Within r2SCAN with spin–orbit coupling, LaSeF in P-6m2, no. 187 is found to have an intrinsic Seebeck coefficient at 900 K with DOS scattering of -820 uV/K. Hole carriers in GaH$_2$(BH$_4$) in C2/c, no. 15 was studied in HSE06 with spin–orbit coupling, where its Seebeck coefficient α for a doping density of 1e+18/cm³ at 300 K equals 598 uV/K, its Seebeck coefficient α for a doping density of 1e+19/cm³ at 300 K equals 400 uV/K, its Seebeck coefficient α for a doping density of 1e+20/cm³ at 300 K equals 212 uV/K and its Seebeck coefficient α for a doping density of 1e+21/cm³ at 300 K equals 75 uV/K. Nb$_6$RhGa in Pm-3, no. 200 was studied in DFT (PBEsol), where its volume equals 16.7 Å^3/atom. Within r2SCAN with spin–orbit coupling, conduction-band electrons in γ-Cd(OH)$_2$ is found to have a Seebeck coefficient α for a doping density of 1e+18/cm³ at 300 K of -352 uV/K, a Seebeck coefficient α for a doping density of 1e+19/cm³ at 300 K of -167 uV/K and a Seebeck coefficient α for a doping density of 1e+20/cm³ at 300 K of -47 uV/K. Within DFT (PBEsol), LiAgAl$_2$Se$_4$ in I-4, no. 82 is found to have a calculated widest DOS gap near the Fermi level E$_F$ of 2.010 eV and a calculated gap between the highest occupied and lowest unoccupied levels of 2.010 eV. Within r2SCAN meta-GGA, CsLu$_7$Se$_{11}$ in Cmce, no. 64 is found to have a cohesive energy of 5.18 eV/atom. Zr$_3$Cu$_2$Ga$_4$ in C2/m, no. 12 was studied in r2SCAN meta-GGA, where its ε$_2$^inter(0.5 eV) equals 46, its ε$_2$^inter(0.75 eV) equals 33, its ε$_2$^inter(1 eV) equals 28, its ε$_2$^inter(1.25 eV) equals 24, its ε$_2$^inter(1.5 eV) equals 20 and its ε$_2$^inter(2 eV) equals 16. A Mg$_{Li}$ center in Li$_3$HoSb$_2$ in P-3m1, no. 164 (Wyckoff position 2d (1/3, 2/3, 0.15), most favorable growth conditions for the defect) was studied in r2SCAN with HSE06 band edges, where its defect formation energy at mid-gap equals 0.40 eV. La$_2$MgCoO$_6$ in R-3, no. 148 was studied in r2SCAN+U, where its elastic shear modulus equals 70.8 GPa, its elastic modulus (E) equals 186 GPa, its lateral contraction ratio ν equals 0.31, its D$_{calc}$ equals 6.62 g/cm3, its bulk modulus equals 166 GPa and its A^U equals 0.42. Within rev-vdW-DF2, trigonal Se in P3121 (+4.5% biaxial strain in the (0001) plane) is found to have a volume of 26.9 Å^3/atom. When unstrained Se (P3221) is measured, the volume is 27.10 Å³/atom (diffraction). NaBaBi in P-62m was studied in r2SCAN+rVV10, where its first-order pressure coefficient of the electronic gap equals 91.0 meV/GPa, its calculated volumetric deformation potential of the energy gap equals -2.42 eV, its calculated change in the smallest direct energy gap per unit volumetric strain equals -2.42 eV and its bulk modulus equals 26.6 GPa. CaMn$_2$As$_2$ in P-3m1, no. 164 (absolute temperature 300 K) was studied in r2SCAN meta-GGA, where its lattice thermal conductivity κ$_L$ in the a direction equals 7.8 W/mK, its lattice thermal conductivity along [010] equals 7.8 W/mK and its lattice part of the thermal conductivity along c equals 5.4 W/mK. Within r2SCAN+rVV10, Cs$_3$Ag$_2$HgCl$_9$ in P-3m1, no. 164 is found to have an Ag 4d projected DOS at the Fermi level (states/eV per Ag atom) of 0.52, a Hg 5d projected DOS at the Fermi level (states/eV per Hg atom) of 0.079 and a Cl 3p projected DOS at the Fermi level (states/eV per Cl atom) of 0.23. The (1 0 1) facet of CuZn$_2$AlS$_4$ in I-42m, no. 121 was studied in r2SCAN meta-GGA, where its ΔE_H$_2$O* (r2SCAN) equals -1.06 eV. Within r2SCAN meta-GGA, K$_3$Sb$_4$O$_{10}$(BO$_3$) in P-1, no. 2 is found to have a D$_{calc}$ of 4.54 g/cm3. Within r2SCAN meta-GGA, NiGe deposited on N-terminated diamond(001) is found to have an interfacial energy per unit area (γ$_{int}$) of 3.53 J m-2.